First-principles data

Task: estimate the DFT (PBE) result for Ti4Fe2As3 (Amm2).
Answer: density ρ 6.68 g/cm3, decomposition energy (negative if stable) 30 meV per atom, cohesive energy E$_{c}$ 5.15 eV/atom and Fermi-level density of states 0.64 per eV per atom

Task: estimate the r2SCAN+U result for tetragonal Sr$_{2}$MnTcO$_{6}$ (strontium manganese technetium oxide) (I4/m).
Answer: highest magnetic moment on any atom 3.26 μB, saturation magnetisation μ_0M_s 0.20 T, unsigned degree of spin polarisation at E$_{F}$ 90 % and min(E$_{non}$-FM) − E$_{FM}$ 29.9 meV per magnetic atom

Experiment gives Na2SO4 (Fddd) a cohesive energy of 2877.2 kJ/mol (298 K). Experiment gives Na2SO4 (thenardite, Fddd) a density of 2.7 g/cm³.
Q: What does r2SCAN meta-GGA give for Na2SO4 (I-4)?
A: The density ρ is 2.38 g/cm3, the decomposition energy (negative if stable) is 85 meV per atom and the cohesive energy E$_{c}$ is 4.24 eV/atom.

In the lab, In0.5Ga0.5N (alloy, wurtzite, P63mc) shows a band gap of 1.75 eV (film, 295 K, optical absorption).
Q: What does PBEsol+D3(BJ) give for a neutral In vacancy in InGaN2 (R3m) (28-atom cell)?
A: The computed largest energy gap near the Fermi level is 0.316 eV and the computed highest occupied to lowest unoccupied eigenvalue gap is 0.316 eV.

Experimentally, CdTe (F-43m) has a volume of 34.01 Å³/atom (diffraction).
Q: What does DFT (PBE) give for zincblende cadmium telluride (F$\bar{4}$3m)?
A: The volume per atom is 35.9 Å^3/atom.

Task: estimate the r2SCAN+rVV10 result for cubic BaSrPtSb (barium strontium platinum antimonide) (F$\bar{4}$3m) (remark: the magnetic order is undecided).
Answer: highest magnetic moment on any atom 0.09 μB, saturation magnetisation μ_0M_s 0.02 T, unsigned degree of spin polarisation at E$_{F}$ 26 % and min(E$_{non}$-FM) − E$_{FM}$ 1 meV per magnetic atom

Task: estimate the r2SCAN+rVV10 result for tetragonal Mn-Ni-Be-Bi compound MnNi$_{4}$Be$_{2}$Bi (P4/nmm).
Answer: highest magnetic moment on any atom 3.48 μB, saturation magnetisation μ_0M_s 0.00 T, unsigned degree of spin polarisation at E$_{F}$ 0.0 % and min(E$_{non}$-FM) − E$_{FM}$ -265.4 meV per magnetic atom

Task: estimate the r2SCAN meta-GGA result for cubic Ir-Zn-Ga compound IrZnGa$_{2}$ (Fm$\bar{3}$m).
Answer: density ρ 11.43 g/cm3, decomposition energy (negative if stable) 373 meV per atom, cohesive energy E$_{c}$ 3.63 eV/atom and Fermi-level density of states 0.45 per eV per atom

Q: What does PET-OMAD-S (machine-learned potential) give for orthorhombic magnesium selenide (MgSe) (Cmc2$_{1}$)?
A: The volume per atom is 26.1 Å^3/atom.

Task: estimate the r2SCAN meta-GGA result for Y2Tc2O7 (Fd-3m).
Answer: highest magnetic moment on any atom 1.70 μB, saturation magnetisation μ_0M_s 0.00 T and min(E$_{non}$-FM) − E$_{FM}$ -49 meV per magnetic atom

Task: estimate the PBE+D3(BJ) result for a 2D slab of monoclinic Hf$_{2}$TiS$_{6}$ (hafnium titanium sulfide) (C2/m) (1-layer slab).
Answer: cleavage energy 0.43 J m⁻²

As measured, ZnS (2H, P63mc) at ambient pressure has a band gap of 3.91 eV (2 K, gap at Gamma).
Task: estimate the DFT-LDA result for wurtzite ZnS (P63mc) (at 5 GPa).
Answer: computed E$_{g}$ 2.46 eV